DFT results

Compound	Symmetry	Case	Functional	Result
YMgIn	P-62m, #189	-	r2SCAN	plasma energy (a) 1.3 eV; plasma energy (c) 2.3 eV
johannsenite (CaMnSi2O6)	-	-	r2SCAN+U	theoretical least direct gap 3.91 eV
TaNb2Pd	Cmmm, #65	-	r2SCAN	states at Fermi level with spin-orbit coupling 0.83 per eV per atom
PtSnTe(110)	P213, #198	outermost layer a half layer of Te, subsurface Pt2SnTe, from the bulk band edges	r2SCAN	surface electron affinity 4.83 eV
GaAsHI	P3m1, #156	-	r2SCAN+rVV10 with independent particles and HSE06's gap	spread of the onset of absorption between polarisations 2.00 eV; electronic permittivity by independent particles 6.37; limiting solar efficiency of a film 500 nm thick 28.4 %; absorption coefficient at 589 nm 2.03 per μm
brownmillerite-type dicalcium aluminate	-	-	a hybrid's calculation of manganese's light (HSE06 ΔSCF on r2SCAN+U's structure, scaled to measurement)	energy of Mn²⁺'s emission 1.941 eV
Mg2Sn3O8	P63mc, #186	-	r2SCAN	strongest Raman line 641 cm-1; strongest Raman line percent of area 46; strongest Raman line efficiency 90 ×10⁻⁹ per cm per sr; total Raman efficiency 200 ×10⁻⁹ per cm per sr; mean electronic permittivity 3.51
K5CoPoO2	P4/mmm	Bi substituting for Po, 1 in 4	r2SCAN+rVV10	net spin moment of the cell 9 μB; largest spin moment on one atom 1.895 μB
Rb2Pm2PaSe6	C2/m, #12	-	r2SCAN+rVV10	distance to the next valence band of its spin 1.79 eV; distance to the valence top of the other spin 1.76 eV
YPt3B2	P6/mmm	-	r2SCAN	volume 14.1 Å³/atom
Y3Ir2Cu2Si4	Immm, #71	-	r2SCAN	nearest neighbours (Cu–Si) 2.30 Å; nearest neighbours (Ir–Si) 2.40 Å; nearest neighbours (Y–Si) 3.03 Å; nearest neighbours (Y–Cu) 3.04 Å
sodium metathioborate (NaBS2)	R-3c, #167	(11-20) surface plane, outermost layer Na2S, subsurface S, from the bulk band edges	HSE06	surface ionization energy 5.08 eV